Crystal & Space group & Theory & HSE06 refractive index & Birefringence Δn calculated with HSE06 & lab value \\
\hline
cesium hexafluoroantimonate & R-3, rhombohedral & HSE06, on the structure from r2SCAN, of the electrons alone, at long wavelengths & 1.414 & 0.011 & refractive index = 1.4 (powder, at 589 nm, in the basal plane, grain immersion in white light) \\